Computed values

ZnSrPH in #129 by r2SCAN, harmonic -> lattice vibrational entropy (r2SCAN, T = 298 K) 104.8 J/(mol K), lowest wavenumber of the cell-doubling phonons calculated with r2SCAN (negative if imaginary) 50 cm-1, highest zone-centre mode frequency from r²SCAN, neglecting LO–TO splitting 942 cm-1, ⟨ω_ph⟩ (r2SCAN) 344 cm-1, r2SCAN-calculated energy of zero-point motion 64.0 meV/atom, most negative vibrational frequency with the r2SCAN meta-GGA (0 if all frequencies are real) 0 cm-1
half-Heusler ZnLiSb by r2SCAN+rVV10, harmonic -> lattice vibrational entropy (r2SCAN, T = 298 K) 102.6 J/(mol K), lowest wavenumber of the cell-doubling phonons calculated with r2SCAN (negative if imaginary) 41 cm-1, highest zone-centre mode frequency from r²SCAN, neglecting LO–TO splitting 299 cm-1, ⟨ω_ph⟩ (r2SCAN) 178 cm-1, r2SCAN-calculated energy of zero-point motion 33.1 meV/atom, ratio of upper to lower edge energy of the lowest-energy phonon gap with the r2SCAN meta-GGA (taken as 1 if gapless) 1.73
AlN in Fm-3m by r2SCAN, harmonic -> lattice vibrational entropy (r2SCAN, T = 298 K) 20.0 J/(mol K), lowest wavenumber of the cell-doubling phonons calculated with r2SCAN (negative if imaginary) 306 cm-1, highest zone-centre mode frequency from r²SCAN, neglecting LO–TO splitting 466 cm-1, ⟨ω_ph⟩ (r2SCAN) 500 cm-1, r2SCAN-calculated energy of zero-point motion 93.0 meV/atom, most negative vibrational frequency with the r2SCAN meta-GGA (0 if all frequencies are real) 0 cm-1 [lab value: AlN (F-43m): highest zone-centre phonon = 646 cm⁻¹ (film, infrared spectroscopic ellipsometry); AlN (P63mc): standard entropy = 20.17 J/(mol K) (298.15 K)]
LiKTe in #129 by r2SCAN, harmonic -> lattice vibrational entropy (r2SCAN, T = 298 K) 114.3 J/(mol K), lowest wavenumber of the cell-doubling phonons calculated with r2SCAN (negative if imaginary) 28 cm-1, highest zone-centre mode frequency from r²SCAN, neglecting LO–TO splitting 332 cm-1, ⟨ω_ph⟩ (r2SCAN) 153 cm-1, r2SCAN-calculated energy of zero-point motion 28.5 meV/atom, most negative vibrational frequency with the r2SCAN meta-GGA (0 if all frequencies are real) 0 cm-1
Be2NiCo2B in #164 by r2SCAN, harmonic -> lattice vibrational entropy (r2SCAN, T = 298 K) 98.4 J/(mol K), lowest wavenumber of the cell-doubling phonons calculated with r2SCAN (negative if imaginary) 160 cm-1, highest zone-centre mode frequency from r²SCAN, neglecting LO–TO splitting 556 cm-1, ⟨ω_ph⟩ (r2SCAN) 367 cm-1, r2SCAN-calculated energy of zero-point motion 68.3 meV/atom, most negative vibrational frequency with the r2SCAN meta-GGA (0 if all frequencies are real) 0 cm-1
Ba2PI in #166 by r2SCAN+rVV10, harmonic -> lattice vibrational entropy (r2SCAN, T = 298 K) 184.8 J/(mol K), lowest wavenumber of the cell-doubling phonons calculated with r2SCAN (negative if imaginary) 34 cm-1, highest zone-centre mode frequency from r²SCAN, neglecting LO–TO splitting 211 cm-1, ⟨ω_ph⟩ (r2SCAN) 104 cm-1, r2SCAN-calculated energy of zero-point motion 19.4 meV/atom, ratio of upper to lower edge energy of the lowest-energy phonon gap with the r2SCAN meta-GGA (taken as 1 if gapless) 1.25
ZnLi2GeTe4 in #82 by r2SCAN+rVV10, harmonic -> lattice vibrational entropy (r2SCAN, T = 298 K) 304.8 J/(mol K), lowest wavenumber of the cell-doubling phonons calculated with r2SCAN (negative if imaginary) 29 cm-1, highest zone-centre mode frequency from r²SCAN, neglecting LO–TO splitting 348 cm-1, ⟨ω_ph⟩ (r2SCAN) 166 cm-1, r2SCAN-calculated energy of zero-point motion 30.9 meV/atom, ratio of upper to lower edge energy of the lowest-energy phonon gap with the r2SCAN meta-GGA (taken as 1 if gapless) 1.09
half-Heusler PdYSb by r2SCAN+rVV10, harmonic -> lattice vibrational entropy (r2SCAN, T = 298 K) 112.5 J/(mol K), lowest wavenumber of the cell-doubling phonons calculated with r2SCAN (negative if imaginary) 78 cm-1, highest zone-centre mode frequency from r²SCAN, neglecting LO–TO splitting 178 cm-1, ⟨ω_ph⟩ (r2SCAN) 135 cm-1, r2SCAN-calculated energy of zero-point motion 25.0 meV/atom, ratio of upper to lower edge energy of the lowest-energy phonon gap with the r2SCAN meta-GGA (taken as 1 if gapless) 1.13